First-principles data

AlH3 (R-3c), at 4.5 GPa by LDA → lowest optical phonon at the zone centre (negative if imaginary) 285.1 cm⁻¹, mean linear thermal expansion coefficient at 300 K 5.355 10⁻⁶/K, thermal expansion coefficient across the c axis at 300 K 5.950 10⁻⁶/K, thermal expansion coefficient along the c axis at 300 K 4.166 10⁻⁶/K, mean Grüneisen parameter at 300 K 0.454, heat capacity at constant pressure at 300 K 37.764 J/(mol K) [expt.: AlH3 (hexagonal, R-3c) at ambient pressure: heat capacity 9.61 cal/(mol K) (298.15 K, calorimetry)]
CaCu<sub>2</sub>Si<sub>2</sub> (#139) by PET-OMAD-S (machine-learned potential) → lowest optical phonon at the zone centre (negative if imaginary) 118.1 cm⁻¹, mean linear thermal expansion coefficient at 300 K 14.24 10⁻⁶/K, mean Grüneisen parameter at 300 K 1.714, heat capacity at constant pressure at 300 K 115.10 J/(mol K), entropy at 298.15 K 139.60 J/(mol K)
AsCNb<sub>2</sub> MAX phase (#194) by PET-OMAD-S (machine-learned potential) → lowest optical phonon at the zone centre (negative if imaginary) 107.8 cm⁻¹, mean linear thermal expansion coefficient at 300 K 5.112 10⁻⁶/K, mean Grüneisen parameter at 300 K 1.274, heat capacity at constant pressure at 300 K 83.56 J/(mol K), entropy at 298.15 K 91.28 J/(mol K) [expt.: linear thermal expansion coefficient 7.3 10⁻⁶/K (polycrystal, 298 to 1473 K, dilatometry)]
rutile IrO<sub>2</sub>, 6 GPa by PET-OMAD-S (machine-learned potential) → lowest optical phonon at the zone centre (negative if imaginary) 144.7 cm⁻¹, mean linear thermal expansion coefficient at 300 K 1.853 10⁻⁶/K, mean Grüneisen parameter at 300 K 0.624, heat capacity at constant pressure at 300 K 50.97 J/(mol K), entropy at 298.15 K 48.81 J/(mol K) [expt.: IrO2 (P42/mnm) at ambient pressure: linear thermal expansion coefficient 3.8 10⁻⁶/K (in the basal plane, 300 K), heat capacity 57.3 J/(mol K) (298 K); IrO2 (tetragonal, P42/mnm) at ambient pressure: standard entropy 51 J/(mol K) (298 K)]
B<sub>6</sub>Ba (#221) by PBE → lowest optical phonon at the zone centre (negative if imaginary) 180.8 cm⁻¹, mean linear thermal expansion coefficient at 300 K 4.830 10⁻⁶/K, mean Grüneisen parameter at 300 K 1.024, heat capacity at constant pressure at 300 K 97.44 J/(mol K), entropy at 298.15 K 81.27 J/(mol K) [expt.: linear thermal expansion coefficient 6.8 10⁻⁶/K (293 to 1073 K), standard entropy 24.52 cal/(mol K) (298 K)]
wurtzite InN by PBEsol → lowest optical phonon at the zone centre (negative if imaginary) 83.72 cm⁻¹, mean linear thermal expansion coefficient at 300 K 3.826 10⁻⁶/K, thermal expansion coefficient across the c axis at 300 K 3.916 10⁻⁶/K, thermal expansion coefficient along the c axis at 300 K 3.648 10⁻⁶/K, mean Grüneisen parameter at 300 K 0.737, heat capacity at constant pressure at 300 K 39.32 J/(mol K) [expt.: linear thermal expansion coefficient 3.8 10⁻⁶/K (wurtzite, 298 K), linear thermal expansion coefficient 3.8 10⁻⁶/K (in the basal plane, 295 K), linear thermal expansion coefficient 2.85 10⁻⁶/K (wurtzite, along c, 260 K), heat capacity 41.87 J/(mol K) (wurtzite, 300 K)]
hcp Hf by PBEsol → lowest optical phonon at the zone centre (negative if imaginary) 78.46 cm⁻¹, mean linear thermal expansion coefficient at 300 K 6.426 10⁻⁶/K, mean Grüneisen parameter at 300 K 1.150, heat capacity at constant pressure at 300 K 25.18 J/(mol K), entropy at 298.15 K 44.97 J/(mol K) [expt.: linear thermal expansion coefficient 6 10⁻⁶/K (hexagonal), Grüneisen parameter 0.98, heat capacity 25.5 J/(mol K) (298.15 K), standard entropy 43.56 J/(mol K) (hcp, 298.15 K)]
antiperovskite InNSc<sub>3</sub> (#221) by PET-OMAD-S (machine-learned potential) → lowest optical phonon at the zone centre (negative if imaginary) 150.4 cm⁻¹, mean linear thermal expansion coefficient at 300 K 8.948 10⁻⁶/K, mean Grüneisen parameter at 300 K 1.379, heat capacity at constant pressure at 300 K 110.20 J/(mol K), entropy at 298.15 K 127.05 J/(mol K)